[r2SCAN meta-GGA] Na3Sr3AsSb2 in P-62m: lowest optical-branch frequency at the BZ center (negative for an imaginary mode) = 85.05 cm⁻¹, average ε_∞ = 7.698, directionally averaged long-wavelength refractive index = 2.775
[B3LYP] BaGd2ZnO5 in Pnma: calculated smallest direct band-gap energy E_g,dir = 4.98 eV
[r²SCAN+U+rVV10] CaVBr4 in C2/m: nearest-neighbour bond length d(V–Br) = 2.66 angstrom, nearest-neighbour bond length d(Ca–Br) = 2.85 angstrom
[r²SCAN with HSE06 band edges] Zn₄BeS₅ in No. 119, N_S, Wyckoff position 4f (0, 0.5, 0.04), growth conditions most favorable for the defect: formation energy (E_F = E_g/2) = 1.59 eV
[TM] BaMnGe in No. 129, -2% equibiaxial strain in (100): magnetic moment = 1.22 μB/atom
[r²SCAN+rVV10] CsKPdTe₂ in No. 44: energy above the ground-state hull = 21 meV/atom, cohesive energy = 3.16 eV atom⁻¹, D_calc = 5.02 g/cm³, formation energy E_f calculated with spin–orbit coupling (SOC) = -0.925 eV atom⁻¹
[r²SCAN+rVV10 with HSE06 band edges] Cd₃Te₂Se in No. 9, Te_Se, under the most favorable growth conditions for the defect: defect formation energy at the valence band maximum (q = 0) = 0.04 eV
[r2SCAN meta-GGA] TaW7 in Im-3m: G-modulus = 149 GPa, E-modulus = 385 GPa
[DFT (PBEsol)] MgLa₂Ni₃Sb₄ in No. 115, V_Sb⁰ (site 1 of 3), periodic cell with 30 atoms: DOS within ~0.4 eV of E_F = 0.417 states/eV per atom
[HSE06 hybrid DFT] InGaSnO₅ in No. 10: calculated smallest direct band-gap energy E_g,dir = 3.26 eV, calculated E_g^SOC = 3.26 eV, calculated direct band gap with SOC = 3.26 eV
[r2SCAN meta-GGA] PbLa₃VO₈ in No. 63, T/K = 300: median phonon group velocity (heat-carrying modes, minimum-κ direction) = 1.6 km s⁻¹, τ_median of heat carriers along the axis of smallest κ = 13 ps
[r2SCAN meta-GGA] VCuSb in No. 139 (remark: The state that began with all its spins parallel has lost its moments, and lies 64 meV per spin above this order in r2SCAN, which is far less than parallel spins do in the model. So its spins don't follow the model, and none of these values can be relied on): Néel temperature = 590 K, T_ord (mean field) = 1180 K, Curie-Weiss temperature θ_CW = -1580 K, magnon energy bandwidth = 533 meV, spin-wave velocity along the fastest direction = 150 km s⁻¹
[r²SCAN shifted to the HSE06 gap] Th₂AmO₆ in No. 164: calculated offset of the absorption onset above the band gap = 0.45 eV, lowest photon energy with direct absorption coefficient α_dir ≥ 10 μm⁻¹ = 3.69 eV, direct optical absorption coefficient α at λ = 589 nm = 0.00 per μm, limiting efficiency of a 0.5-micrometre-thick solar cell based on the direct absorption spectrum = 5.5 %
[r²SCAN+U] Mn₂CrSbO₆ in No. 14: magnetic moment = 0.00 μB/atom
[r2SCAN meta-GGA] Al₂IrO₆ in No. 136 (remark: may be too low, without LO-TO splitting): ω_max = 826 cm⁻¹
[HSE06 hybrid DFT] orthorhombic ZnGeN₂: calculated E_gap = 3.25 eV; vs measured: band gap 3.2 eV (powder, diffuse reflectance at room temperature)